P-6m2 NbN(10-11) on P63/mmc MoS2(0001) | r²SCAN+rVV10 (remark: this method failed a lab check: work of separation) | work of separation: 1.78 J m-2
CrScMg2O6 (No. 12), on the lattice of Mg2ScMoO6 | PBEsol | density of states N(E) averaged over approximately EF ± 0.2 eV: 0.306 states/eV per atom | spin polarisation near the Fermi level: 100 % | max. atomic spin moment ms: 1.160 Bohr magnetons
SnAcLiSe3 (No. 11) | r²SCAN+rVV10 | E_above_hull: 74 meV atom⁻¹ | cohesion energy: 4.27 eV per atom | ρ_calc: 5.83 g/cc | formation energy with SOC: -1.427 eV per atom
SnGa3Pt4Sr2 (No. 115), neutral Sn_i, 30-atom cell, from the pure elements | r²SCAN+D3(BJ) (remark: doubtful: it includes the strain energy of another functional's geometry) | E_f: 1.53 eV
Mg3Te2Se (Cc), (101) surface, ending in Mg over MgTe2Se, from the bulk band edges | HSE06 | conduction band minimum below the vacuum level: 3.18 eV
Fe3Co4Ga (P-4m2) | r²SCAN | magnetic moment: 1.90 μB/atom
ZnSnSbP (Cc), 121Sb Mössbauer spectrum | r²SCAN+rVV10 | isomer shift (IS) at the Sb site relative to InSb: 0.06 mm/s | Sb Mössbauer quadrupole coupling constant e²qQ: 12.12 mm/s | Sb-site Vzz: -27.6 ×10²¹ V/m² | asymmetry parameter of the electric field gradient at Sb: 0.54
Zn5Mn3 (No. 65) | r²SCAN | NN Mn–Zn separation: 2.65 Å | Zn–Zn nearest-neighbor distance: 2.69 Å
FeSc6Sb2 (No. 189) | r²SCAN | largest atomic magnetic moment: 2.38 Bohr magnetons | Js: 0.05 T | absolute spin polarisation at the Fermi level: 56 % | min(E_non-FM) − EFM: 6 meV per magnetic atom
Al2InZr (No. 123) | r²SCAN | Zr 4d electron count per atom (filled states): 3.5 | centroid of the occupied Zr 4d PDOS (EF = 0): -2.66 eV | In 5s electron count per atom (filled states): 1.0 | centroid of the occupied In 5s PDOS (EF = 0): -6.90 eV | In 5p electron count per atom (filled states): 2.1 | centroid of the occupied In 5p PDOS (EF = 0): -4.21 eV
Mg2Zr2Ga (I4/mmm) | MACE-MPA-0 (machine-learned potential) | lowest optical-branch frequency at the BZ center (negative for an imaginary mode): 89.53 1/cm
P42/mnm MgF2(100) on P212121 BeO2H2(001) | r²SCAN+rVV10 | work of separation: 1.02 J m-2 | shortest nearest-neighbour distance across the interface: 1.66 Å | dipole potential step across the interface: 1.10 eV
CoS2 (Pa-3) | PBE0, Reuss's bound, as under hydrostatic pressure | compression modulus: 75 GPa; vs lab value: bulk modulus 118.3 GPa (cattierite, single crystal, isothermal, linear P-V fit to 3.6 GPa, static compression)
vacancy-ordered double perovskite Cs2TeBr6 (No. 225), p-type transport | r²SCAN with spin–orbit coupling | (PF/τ)_max (300 K): 20 ×10¹⁰ W/(m K² s) | (PF/τ)_max (600 K): 26 ×10¹⁰ W/(m K² s) | (PF/τ)_max (900 K): 28 ×10¹⁰ W/(m K² s)
AgCdGaTe3 (C2221) | r²SCAN | electronic part of the relative permittivity at the r²SCAN level: 9.05
V2NaO4 (No. 15) | r²SCAN+U (remark: the magnetic order is undecided) | largest atomic magnetic moment: 1.17 Bohr magnetons | Js: 0.42 T | min(E_non-FM) − EFM: 0.0 meV per magnetic atom
C11H16BNO4 (No. 4) | r²SCAN+rVV10 | conduction-band effective mass: 2.70 m_e
Rh2MoV3 (No. 65) | r²SCAN | T_Curie: 359 K | mean-field transition temperature TMF: 426 K | Weiss temperature: 422 K | bandwidth of spin-wave excitations: 336 meV
vysotskite (PdS) | r²SCAN | non-SOC r2SCAN band gap: 0.17 eV; vs lab value: optical gap 1.6 eV (at an unstated temperature)
LiFeVP2O8F2 (No. 1) | HSE06 | computed Eg (direct): 3.12 eV
(10-12) ZnBaGe surface (No. 194), ZnGe-terminated, with 2 Ba beneath | r²SCAN | mean in-plane tensile surface stress: 0.3 N/m
Ni4Sc7Y3 (No. 12) | r²SCAN | electronic density of states at the Fermi level N(EF): 0.74 per eV per atom
Mo3Zn2O8 (No. 186), p-type transport | HSE06 with spin–orbit coupling (remark: The holes are so heavy that they may hop rather than move in bands, which the calculation assumes) | (PF/τ)_max (300 K): 7.5 ×10¹⁰ W/(m K² s) | (PF/τ)_max (600 K): 7.7 ×10¹⁰ W/(m K² s) | (PF/τ)_max (900 K): 7.0 ×10¹⁰ W/(m K² s)
TlNbOCl4 (Pbca) | r²SCAN+rVV10 | conduction-band effective mass: 3.10 m_e